stolzite (lead(II) tungstate)
functional: r2SCAN
calculated energy band gap: 3.66 eV
experiment: optical gap 3.8 eV (Urbach fit of room-temperature absorption edge)

Mo2CrRuN4 (P-3m1)
functional: r2SCAN
calculated energy band gap: 0.00 eV